Computed values

## indium antimonide
DFT-PBE results
P-wave velocity: 3.41 km/s
shear wave velocity: 1.91 km/s
Debye temperature: 189 K
measured: longitudinal speed of sound = 3.8 km/s, transverse speed of sound = 1.91 km/s (293 K), Debye temperature = 200 K (calorimetric, limit at 0 K)

## Ca-Ag-Bi compound CaAg2Bi2 (P21/m)
r2SCAN+rVV10 results
formation energy: -0.27 eV/atom

## AgAlTeSe (Cc)
r2SCAN+rVV10 results
upper limit of the phonon spectrum: 369 cm-1
highest zone-centre LO frequency: 369 cm-1
⟨ωph⟩: 158 cm-1
Debye temp. (from avg. phonon frequency): 302 K
widest phononic band gap: 109 cm-1
zero-point energy correction: 29.3 meV atom⁻¹

## Ge3Si13 (P1)
r2SCAN + SOC results
remark: The undoped crystal's own electrons and holes change the coefficient by 10 μV/K or more up to 10¹⁹ per cm³ at 900 K, and the second set's often at heavier doping and lower temperature too. Those values hang on the gap, and on giving electrons and holes the same relaxation time. r2SCAN usually makes a gap too narrow. HSE06 gives these bands a gap of 1.07 eV
S (undoped, 600 K): -74 μV/K
S (undoped, 900 K): -15 μV/K

## Ta10ZrV (C2/m)
DFT-PBEsol results
remark: without LO-TO splitting
highest phonon wavenumber at q = 0 (without LO–TO splitting): 192 cm-1

## SrPt4Ga2 (P42/mnm)
DFT-r2SCAN results
optical dielectric constant (real part, 633 nm): 4.7
imaginary permittivity ε″ at 633 nm: 21

## Y2TeSe2 (Immm)
a thermal average over PBEsol's bands (fitted to HSE06's) results
electron conductivity mass m*c from the HSE06 band structure: 0.384 m_e

## barium iron tantalum oxide (Ba4FeTaO8) (Cmmm)
r2SCAN+U and HSE06 results
static k value: 27.3

## barium strontium boride (Ba2SrB18) (P4/mmm)
DFT-r2SCAN results
R(450 nm): 31 %
R(550 nm): 32 %
R(633 nm): 31 %
R(650 nm): 31 %

## HfGeTe (P4/nmm)
vdW-DF-cx results
formation energy: -0.74 eV/atom

## lanthanum antimonide (P63/mmc)
DFT-r2SCAN results
formation energy: -1.28 eV/atom
measured: LaSb (Fm-3m): formation enthalpy = -261.1 kJ/mol (300 K, direct-reaction isoperibol calorimetry)

## barium calcium indium oxide (BaCa2In6O12) (P-6)
DFT-r2SCAN results
bulk modulus: 150 GPa